Simulation summary

La3Pd6Zn2 (Im-3m) by r2SCAN => electrons per atom (filled shells, Zn 3d) 10, band centre from the Fermi level (filled shells, Zn 3d) -7.34 eV
FeCoAs4 (P2/m) by r2SCAN (remark: doubtful: the average over energy may be far from the value at the Fermi level itself, and can even change the other way) => density of states within about 0.4 eV of the Fermi level 0.208 states/eV per atom
Tl2AgCrS4 (thallium silver chromium sulfide) (C2/c, no. 15) by r2SCAN+rVV10 => volume 24.5 Å³ per atom
Bi2WO6 (bismuth tungstate) (Pca21, no. 29) by r2SCAN (remark: without LO-TO splitting) => highest zone-center phonon 985 cm⁻¹; vs expt.: highest zone-centre phonon = 816 cm⁻¹ (orthorhombic Aurivillius, powder, 300 K, Raman)
MgPdO3 (magnesium palladium oxide) (R3c, no. 161) by HSE06 => electronic permittivity 8.74, refractive index 2.96, birefringence 0.157, reflectance below the gap 0.244, electronic polarisability 8.90 Å³ per formula unit
Ca2Ir3ZnGa4 (P-4m2) by r2SCAN => width of hyperbolic range 0.00 eV, mean interband ε2 from 800 to 2500 nm 51
Sc3Cu2Zn (P4/mmm), -0.5% uniaxial strain along [110] by HSE06 => density of states within about 0.2 eV of the Fermi level 0.501 states/eV per atom, energy relative to the unstrained cell 0.132 meV/atom, uniaxial stress, positive in tension -0.624 GPa
LiPaAt6 (C2, no. 5) by r2SCAN+rVV10 => field gradient Vzz (Li) -0.054 ×10²¹ V/m², field gradient's asymmetry (Li) 0.95, quadrupole coupling size (Li) 0.052 MHz, highest NQR line (Li) 0.030 MHz, field gradient Vzz (Pa) -1.22 ×10²¹ V/m², field gradient's asymmetry (Pa) 0.70